Simulation summary

Calculations on Na4Ag2AsP [Amm2] with r2SCAN yield an electron occupation of the 4d subshell per silver atom of 9.8, a silver 4d band centre (filled states only, valence band top at zero) of -4.44 eV, an electron occupation of the 4s subshell per arsenic atom of 1.7, an arsenic 4s band centre (filled states only, valence band top at zero) of -9.99 eV, an electron occupation of the 4p subshell per arsenic atom of 4.5 and an arsenic 4p band centre (filled states only, valence band top at zero) of -1.45 eV.
With r2SCAN+U shifted to the HSE06 gap, we obtain for CeCmV2O8 [I-4m2] a calculated absorption onset energy minus bandgap of 0.01 eV, a lowest photon energy with direct absorption coefficient α_dir ≥ 10 μm⁻¹ of 5.14 eV, a direct absorption coefficient at 589 nm of 2.5 per μm and an ideal PCE at 0.5 μm absorber thickness (direct transitions only) of 20.8 %.
With PBEsol, we obtain for HfTiMnRh [P4mm] a min. optical phonon freq. at Γ (imag. as negative) of 112.8 cm^-1.
Experimentally, Ca2Nb2O7 (P21) has a formation enthalpy of -3346 kJ/mol (298.15 K). Calculations on Ca2Nb2O7 [Cmc21] with HSE06 yield a ΔH_f of -3.01 eV/atom.
With HSE06, we obtain for Si2NCl5(001) surface [P21/c] (Cl termination above Cl, Cl, Si and N, from the bulk band edges) a valence band maximum below the vacuum level of 8.52 eV.
With r2SCAN, we obtain for Sc2Co3Ga5 [Ibam] a largest spin magnetic moment in an atom-centered sphere of 0.87 Bohr magnetons.
When Mn2SiO4 (Pnma) is measured, the formation enthalpy is -1730.5 kJ/mol (298 K). With HSE06, we obtain for Mn2SiO4 [Pnma] a ΔH_f of -2.40 eV/atom.
With r2SCAN+rVV10, we obtain for Y5Se5S2 [C2/m] a calculated electronic band gap of 0.00 eV.
With HSE06, we obtain for MgZnGe2P4 [I-4] a hole effective mass (harmonic mean over directions) of 0.279 mₑ.
Calculations on Sc3TiRu4 [R-3m] with r2SCAN yield a ΔH_f of -0.63 eV/atom.
With HSE06, we obtain for BaGe2S5 [Fd-3m] a calculated electronic band gap of 3.36 eV.
With r2SCAN, we obtain for the (010) surface of Er4Pt9Al24 [P-1] (ending in Al over PtAl2 and, on the other side, ending in Er over PtAl, Al, 2 Al, PtAl, Al, Al, PtAl, 2 Al, Al, PtAl, Er, Al and PtAl2) a mean specific surface energy of 1.76 J/m^2 and an azimuthally averaged mean surface stress (tensile > 0) of 1.6 N/m.